DFT results

Crystal, Space group, Case, measured, Method, Remark, Result
PtS6Zr2, "P-31m, No. 162", "ε_biax = +2% in the (0001) plane, all other strains zero", -, HSE06+D3, -, mean distance to the nearest neighbour 2.450 Å; shortest distance from Pt to its first shell of neighbours 2.416 Å; longest distance from Pt to its first shell of neighbours 2.416 Å
CoIn2Sc6, "P-62m, No. 189", -, -, r²SCAN, -, interband ε2 (3 eV) 12; interband ε2 (5 eV) 6.2
W2Mo3S9Se, Cm, "sheet, 1 layer", -, r²SCAN, doubtful, surface electron affinity 4.07 eV
CuLaS3Sn, "P21/m, No. 11", -, -, r²SCAN, -, volume 23.9 Å³ per atom
Au4In2Sc3Zn2, "P-3m1, No. 164", -, -, r²SCAN, -, "electrons per atom (filled shells, Sc 3d) 1.9; band centre from the Fermi level (filled shells, Sc 3d) -2.05 eV; electrons per atom (filled shells, Au 5d) 9.6; band centre from the Fermi level (filled shells, Au 5d) -5.10 eV; electrons per atom (filled shells, Zn 3d) 10; band centre from the Fermi level (filled shells, Zn 3d) -7.36 eV"
B4Cr3, "Immm, No. 71", -, "a = 2.949, b = 2.992 Å (powder, X-ray diffraction, on the paper's own axes)", optB88-vdW, -, lattice constant a 2.937 Å; lattice constant b 2.931 Å; lattice constant c 13.012 Å
HgZnSe2, R3m, -, -, r²SCAN+rVV10, -, bulk over shear modulus 3.15; longitudinal sound speed 3.48 km/s; transverse sound speed 1.65 km/s; mean sound speed 1.85 km/s; Debye temperature 187 K; minimum lattice thermal conductivity 0.43 W/(m K)
Li4P2O7, P21/c, -, -, r²SCAN, -, gap slope with pressure 78.1 meV/GPa; calculated gap slope with log volume -4.63 eV; calculated least direct gap slope with log volume -4.73 eV; hydrostatic bulk modulus 59.3 GPa
CaIO6Y, "P-31c, No. 163", -, -, r²SCAN, -, energy above hull 41 meV/atom; cohesive energy 4.79 eV/atom; density 4.63 g/cm³; formation energy with spin-orbit coupling -2.054 eV/atom
F-43m GaAs(110) on I-42d AgAlTe2(101), -, -, -, r²SCAN+rVV10 with HSE06 band edges, -, valence offset (film less substrate) 0.411 eV; conduction offset (film less substrate) -0.245 eV
CeLiSb2, "P4/nmm, No. 129", -, -, r²SCAN+rVV10, -, cohesive energy 3.84 eV/atom; density 6.39 g/cm³; formation energy with spin-orbit coupling -0.958 eV/atom
chalcopyrite magnesium silicon diphosphide, "I-42d, No. 122", 300 K, -, r²SCAN, -, median free path (heat carriers) 200 nm; median speed (heat carriers) 4.0 km/s; median lifetime (heat carriers) 38 ps
GeSnTe2, "R3m, No. 160", "germanium self-interstitial, growth conditions most conducive to defect formation", -, r²SCAN+rVV10 with HSE06 band edges, further charges may be stable, formation energy with Fermi level at valence band top (charge +2) 1.60 eV; formation energy with Fermi level at valence band top (charge +1) 1.51 eV; formation energy with Fermi level at valence band top (charge 0) 0.83 eV
F6FeGaIn, "C2, No. 5", -, -, r²SCAN+U, -, Curie Weiss temperature -0.27 K
Pt2Ti, "Cmcm, No. 63", -, -, r²SCAN, -, plasma frequency 3.82 eV; rms Fermi velocity 3.18 ×10⁵ m/s; resistivity times mean free path 12.6 ×10⁻¹⁶ Ω m²; lowest plasma frequency 2.92 eV; highest plasma frequency 4.27 eV; resistivity times mean free path along best axis 10.5 ×10⁻¹⁶ Ω m²
"hexagonal LaSeF (10-14)/tetragonal BaTiO3 (100), lattice match 4", -, -, -, r²SCAN+rVV10, -, work of separation 1.20 J/m²; shortest distance across 2.02 Å; interface dipole -0.402 eV
P2S8Zn3, "P-4n2, No. 118", "chlorine at the sulfur position, 8i site at (0.03, 0.24, 0.37)", -, r²SCAN with HSE06 band edges, further charges may be stable, emission width at 300 K (electron capture at charge 0) 0.58 eV
Nd5B4C4S5, Cmce, -, -, r²SCAN+rVV10, -, shear modulus 67 GPa; Young's modulus 169 GPa
"film of cubic InP (111)A on rhombohedral InSe (0001), lattice match 2", -, -, -, r²SCAN+rVV10 with HSE06 band edges, -, valence offset (film less substrate) 1.00 eV; conduction offset (film less substrate) 1.26 eV
PdPtGe2, P21/m, -, -, r²SCAN, -, mean Bader charge (Pd) -0.30 e; mean Bader charge (Pt) -0.71 e; mean Bader charge (Ge) 0.50 e
Be2SnSiP4, I-4, "(110) surface, ending in BeSnP2 over P and, on the other side, ending in P over BeSi", -, r²SCAN, -, mean surface energy 1.08 J/m²; empty surface states below conduction bottom 0.51 eV; mean tensile surface stress averaged over directions 0.5 N/m
AgF8IrLi2, "Cmmm, No. 65", -, -, r²SCAN, -, hole mass (along b) 8.7 m_e; hole mass (along a) 9.9 m_e
CoFeLuSi2, "I-4m2, No. 119", -, -, r²SCAN, -, calculated band gap 0.00 eV
Ga in place of Si at the interface of TiSi(111) on Si(001), -, 1.12×10¹⁴ per cm², -, r²SCAN, an idealized interface; this method failed its lab check, shift of the electron barrier (doped less clean) 0.03 eV
IrLaP2Pd, "P4/nmm, No. 129", -, -, r²SCAN, -, absorption of a small sphere in water (400 to 700 nm) 16 μm²/μm³; absorption of a small sphere in water (700 to 1350 nm) 9.0 μm²/μm³
NaRbS, "P4/nmm, No. 129", -, -, r²SCAN+rVV10, -, "rms displacement at 298 K (Rb, c) 0.144 Å; rms displacement at 298 K (Rb, perpendicular to c) 0.152 Å; rms displacement at 298 K (Na, c) 0.140 Å; rms displacement at 298 K (Na, perpendicular to c) 0.128 Å; rms displacement at 298 K (S, c) 0.126 Å; rms displacement at 298 K (S, perpendicular to c) 0.118 Å"
Al3Ca2Rh, "R-3m, No. 166", -, -, MACE-MPA-0 (machine-learned potential), -, elastic constant C44 47.84 GPa; Poisson's ratio (Hill average) 0.247; longitudinal speed of sound in a polycrystal 5.995 km/s; transverse speed of sound in a polycrystal 3.476 km/s; elastic Debye temperature 423.8 K
C15H18N2O2S, "P-1, No. 2", -, -, HSE, -, calculated band gap 3.95 eV
Ni2In-type strontium difluoride, -, -, SrF2 (Fm-3m): formation enthalpy = -1223 kJ/mol (298 K), r²SCAN, -, formation energy -4.10 eV per atom
sodium acid fluoride, "R-3m, No. 166", -, density = 2.14 g/cm³, r²SCAN, -, shear modulus 10.2 GPa; Young's modulus 28.1 GPa; Poisson ratio 0.38; density 2.21 g/cm³; hydrostatic bulk modulus 34.6 GPa; universal anisotropy index 3.4
Mn5V4W, "P4/mmm, No. 123", -, -, r²SCAN, -, magnetisation 0.22 T; spin polarisation at Fermi level 39 %
HfMoO6Ta, "P-31c, No. 163", -, -, r²SCAN+U, -, "rms displacement at 298 K (O, c) 0.074 Å; rms displacement at 298 K (O, perpendicular to c) 0.070 Å"